Calculated properties

BeZnSeTe (space group R3m, rhombohedral) by DFT (PBEsol) → bulk modulus 63 GPa
Zn2GaSbN4 (space group I-4) by r²SCAN+D4 → volume 12 Å³ per atom
WN (space group P-6m2, hexagonal), using the NbN cell parameters by PET-OMat-S (machine-learned potential) → lowest optical phonon at the zone centre (negative if imaginary) 247.5 cm⁻¹
Y2Si2O7 (space group P21/c, monoclinic) by r2SCAN meta-GGA → density 4.54 g/cm³, energy above competing phases 31 meV/atom, cohesive energy 6.88 eV/atom [observed: Y2Si2O7 (phase not stated): density = 4.06 g/cm³]
HfNi3Sn2 (space group P-3m1, trigonal) by DFT (PBE) → density 10.30 g/cm³, energy above competing phases 141 meV/atom, cohesive energy 4.80 eV/atom, states at Fermi level 0.57 per eV per atom
BaZn2Ge2 (space group I4/mmm) by DFT (PBEsol) → phonon-limited resistivity at 300 K along the best direction 35.38 μΩ cm, ratio of the highest to the lowest resistivity by direction 1.49, phonon-limited resistivity at 77 K by Ziman's formula 8.17 μΩ cm, rise of the phonon-limited resistivity with temperature at 300 K 0.346 % per K, Drude lifetime of the electrons at 300 K 10.0 fs, plasma energy in PBEsol 3.51 eV
TaNbN2 (space group P4/mmm, tetragonal) by r²SCAN+SOC (remark: doubtful) → mean Fermi velocity 8.440 10⁵ m/s
Li2MgSnSe4 (space group Pc) by r²SCAN+rVV10 → density 3.85 g/cm³, energy above competing phases -10 meV/atom, cohesive energy 3.51 eV/atom [observed: Li2MgSnSe4 (orthorhombic): density = 3.867 g/cm³ (calculated from X-ray cell)]
CuWAl6 (space group P4/mmm, tetragonal), using the TiWAl6 cell parameters by DFT (PBE) → density of states within about 0.2 eV of the Fermi level 0.548 states/eV per atom
KBrF4 (space group I4/mcm) by r2SCAN meta-GGA → volume 18 Å³ per atom [observed: volume = 17.61 Å³/atom (diffraction)]
ThZnSi (space group P63/mmc, hexagonal) by r2SCAN meta-GGA → phonon-limited resistivity at 300 K along the best direction in r2SCAN 17.36 μΩ cm, ratio of the highest to the lowest resistivity by direction in r2SCAN 1.39, phonon-limited resistivity at 77 K by Ziman's formula in r2SCAN 3.17 μΩ cm, rise of the phonon-limited resistivity with temperature at 300 K in r2SCAN 0.36 % per K, Drude lifetime of the electrons at 300 K 30.5 fs, plasma energy in r2SCAN 2.90 eV
RaThBr6 (space group R-3, rhombohedral) by r²SCAN+rVV10 → volume 34 Å³ per atom
rhombohedral Laves phase Sm2Rh3Ga by r2SCAN meta-GGA → density 10.35 g/cm³, energy above competing phases -38 meV/atom, states at Fermi level 0.39 per eV per atom
Fe2Nb2O7 (space group Imm2, orthorhombic) by r²SCAN+U → energy of formation -2.4 eV per atom
MgSn2F6 (space group Pnnm) by DFT (PBE) → density 3.27 g/cm³, energy above competing phases 12 meV/atom, cohesive energy 4.32 eV/atom
CrBr3 (space group R-3, rhombohedral), double counting: following, kelvin: 600 by PBEsol+DMFT at 600 K, paramagnetic → gap of the paramagnet by DMFT 1.7 eV, paramagnet's largest lasting local moment along one axis by DMFT 3.1 μB, largest instantaneous local moment along one axis by DMFT 3.31 μB [observed: CrBr3 (R-3): optical gap = 1.68 eV (4.2 K, optical absorption)]
BeSnF4 (space group C2221) by r2SCAN meta-GGA → net moment 0.0 μB per atom
SrH2 (space group Fm-3m), (111) surface, 13.5 Å film by HSE06@PBE → calculated smallest direct gap 3.842 eV
SrGe2O5 (space group C2/c, monoclinic) by HSE06 hybrid DFT → calculated least direct gap 4.40 eV, density 5.39 g/cm³
PON (space group P212121, orthorhombic) by HSE06 hybrid DFT → electronic permittivity 2.96, lowest optical vibration at Γ 75 cm⁻¹, highest vibration at Γ, with the longitudinal shift 1541 cm⁻¹
Ag3P16I3 (space group Pmn21, orthorhombic) by HSE06 hybrid DFT → calculated band gap 1.0 eV
MnP-type NiSi by PBEsol, at 300 K with vibrations → volume at 300 K with vibrations by PBEsol 11.93 Å³ per atom [observed: volume = 12.10 Å³/atom (diffraction)]
Hf2TiSi3 (space group P-3m1, trigonal) by DFT (PBEsol) → lowest optical phonon at the zone centre (negative if imaginary) 112.1 cm⁻¹, resistivity from phonons at 300 K (in the basal plane) 23.54 μΩ cm, resistivity from phonons at 300 K (along c) 16.36 μΩ cm, electron-phonon coupling constant λ 0.129, electrons' mean free path at 300 K 25.25 nm
TaAsF8 (space group P21/m) by r²SCAN+D4 → density 4.54 g/cm³, energy above competing phases 33 meV/atom